Calculated properties

Compound, Space group, Case, Theory, Volume [Å³ per atom], experiment
ZrCrAl6, "P4/mmm, #123", -, DFT (LDA), 15, -
CdZn5Se6, "P3m1, #156", -, PET-MAD-S 1.6 (machine-learned potential), 24, -
C7H7ClO4, "P-1, #2", pressurized to 0.5 GPa, r2SCAN+D3(BJ), 10, "C7H7ClO4 (P-1) at ambient pressure: volume 10.36 Å³/atom (120 K, diffraction)"
orthorhombic perovskite EuRhO3, -, -, DFT-r2SCAN, 12, "volume 11.71 Å³/atom (294 K, diffraction)"
C9H24Cl2N2O, "P-1, #2", -, r2SCAN+rVV10, 9, -
Sn2GeSi9, "P3m1, #156", -, OFR2, 22, -
Bi11SbF36, C2, -, r2SCAN0, 13, -
La2Rh3Bi5, "Cmc2_1, #36", -, r2SCAN+rVV10, 24, -
RaTiTeO6, P-31c, -, DFT-r2SCAN, 16, -
LaZn2Al2, P4/nmm, -, DFT-r2SCAN, 20, LaZn2Al2 (I4/mmm): volume 20.29 Å³/atom (diffraction)
ordered Ta0.5Nb0.5Cr2, "F-43m, #216", -, DFT-PBEsol, 13, -
TaPt2, "Cmcm, #63", -, DFT-r2SCAN, 16, volume 15.90 Å³/atom (diffraction)
Th2CBr2, "R-3m, #166", -, r2SCAN+rVV10, 26, -
Pr3NS3, "Pnma, #62", -, DFT-r2SCAN, 24, -
NaInAs, "C2/m, #12", biaxially strained by -1% in the (001) plane, PET-MAD-S 1.6 (machine-learned potential), 25, -
Ge5SbTe7, "Cm, #8", -, r2SCAN+rVV10, 28, -
CsK2Cu2F7, "I4/mmm, #139", -, DFT-r2SCAN, 15, -
Ba2GeO3, "Pnma, #62", -, DFT-r2SCAN, 18, -
ordered Al0.75In0.25Te, "Pm-3m, #221", -, PET-OMAD-S (machine-learned potential), 25, -
BaIn2O4, P21/c, -, DFT-r2SCAN, 15, volume 14.68 Å³/atom (diffraction)
K4Mo2O6S2·3H2O, "C2/c, #15", -, DFT-r2SCAN, 16, -
Mn4Fe10O21, C2/c, -, r2SCAN+U, 10, -
SrMo3(BO3)4, P1, -, r2SCAN+U, 11, -
Sc8CoCu2, "P-1, #2", -, DFT-r2SCAN, 20, -